Simulation summary

| Formula | Symmetry | Case | Theory | Remark | Result | experimental value |
|---|---|---|---|---|---|---|
| InGa3Se4 | No. 186 | vacancy on the Se sublattice, site 2b at 1/3 2/3 0.46 | r2SCAN+rVV10 with HSE06 band edges | further charges may be stable | 0–0 transition energy for hole capture starting from charge state -1 1.32 eV; Franck–Condon relaxation energy on hole trapping by the -1 charge state 0.29 eV; mean phonon energy E_ph for capture of a hole by the -1 charge state 18 meV; lower-bound Huang-Rhys factor for capture of a hole by the defect with charge -1 15.9; classical barrier for nonradiative hole capture in charge state -1 0.92 eV; emission maximum assuming radiative hole capture by a center of charge -1 1.03 eV | - |
| CuCo2Fe3(PO4)6 | No. 146 | - | r2SCAN+U | - | CBM effective mass 11.00 mₑ | - |
| HfRh3Zn2 | No. 164 | - | r2SCAN | - | average net Bader charge per Hf atom 1.74 e; average net Bader charge per Rh atom -0.82 e; average net Bader charge per Zn atom 0.35 e | - |
| trigonal Mg3Bi2 | - | - | HSE06, corrected for spin-orbit coupling | - | calculated VBM–CBM gap 0.00 eV | Mg3Bi2 (amorphous): band gap 0.15 eV (film) |
| CdS | No. 59 | - | r2SCAN+rVV10 shifted to the HSE06 gap | - | calculated absorption edge offset above E_g 0.10 eV; direct absorption edge (α = 10 μm⁻¹) 3.33 eV; direct contribution to the absorption coefficient at 589 nm 0.00 per μm; theoretical maximum power conversion efficiency of a 0.5 μm thick solar cell from direct absorption 16.2 % | - |
| Pt(111) [Fm-3m]/Li(110) [Im-3m], fit 4 | - | - | r2SCAN+rVV10 | - | work of separation per unit area 3.40 J m-2; shortest distance across the interface 2.48 Å; contact potential 2.55 eV | - |
| NiFe2SiO6 | P-1 | - | HSE06 | - | average volume per atom 10.5 Å3/atom | - |
| AgLaOS(001) [P4/nmm]/Ca3WO6(001) [P21/c] | - | - | r2SCAN+rVV10 | - | work of separation per unit area 1.46 J m-2; shortest distance across the interface 2.11 Å; interface dipole barrier 0.753 eV | - |
| Ca2Ag5F12 | No. 2 | - | r2SCAN | - | elastic stiffness C44 19.3 GPa; elastic stiffness C55 18.1 GPa; elastic stiffness C66 8.0 GPa; elastic stiffness C14 4.5 GPa; elastic stiffness C15 23.8 GPa; elastic stiffness C16 6.4 GPa | - |
| C8H16N2O8S2 | No. 2 | at 4.5 GPa | r2SCAN+D3(BJ) | - | average volume per atom 7.8 Å3/atom | C8H16N2O8S2 (P-1) at ambient pressure: volume 9.32 Å³/atom (295 K, diffraction) |
| wittichenite BiCu3S3 | - | F substituting for S, site 4a at 0.09 0.81 0.43, in the growth that favours it most | r2SCAN with HSE06 band edges | - | defect formation energy of the +1 charge state for E_F at the valence band edge 0.55 eV; defect formation energy of the 0 charge state for E_F at the valence band edge 1.78 eV; defect formation energy of the -1 charge state for E_F at the valence band edge 2.63 eV | - |
| Mg6Sn2Si | Immm | - | r2SCAN + SOC | The undoped crystal's own electrons and holes change the coefficient by 10 μV/K or more up to 10¹⁸ per cm³ at 300 K, up to 10¹⁹ at 600 K and up to 10²⁰ at 900 K, and the second set's often at heavier doping and lower temperature too. Those values, of which some even have their sign reversed, hang on the gap, and on giving electrons and holes the same relaxation time. r2SCAN usually makes a gap too narrow. HSE06 gives these bands a gap of 0.26 eV | undoped a-axis Seebeck coefficient at 300 K -122 μV/K; undoped a-axis Seebeck coefficient at 600 K -87 μV/K; undoped a-axis Seebeck coefficient at 900 K -79 μV/K; intrinsic Seebeck coefficient along the b axis at 300 K -30 μV/K; intrinsic Seebeck coefficient along the b axis at 600 K -109 μV/K; intrinsic Seebeck coefficient along the b axis at 900 K -109 μV/K | - |
| CrIr3 | No. 221 | Nb substituting for Cr, 1 in 8 | PBEsol+DMFT | - | maximum long-time d-shell magnetic moment in the paramagnetic phase 1.291 μ_B; maximum instantaneous local moment of a d shell 2.379 μ_B | - |
| LiSbF6 | No. 225 | - | r2SCAN+D3(BJ)-ATM | doubtful | hole effective mass (harmonic mean over directions) 3.040 mₑ | - |
| Bi2Ga4O9 | Pbam | (100) surface, ending in Bi over GaO, from the bulk band edges | HSE06 | - | surface ionization potential (IP) 5.99 eV | - |
| Sc4SeTe5 | C2/m | Sb substituting for Se, 1 in 4 | PBEsol | doubtful: it relaxed to a cell whose proportions differ from the given one's by over 8% | electronic density of states near the Fermi level (within about 0.4 eV) 0.274 states/eV per atom | - |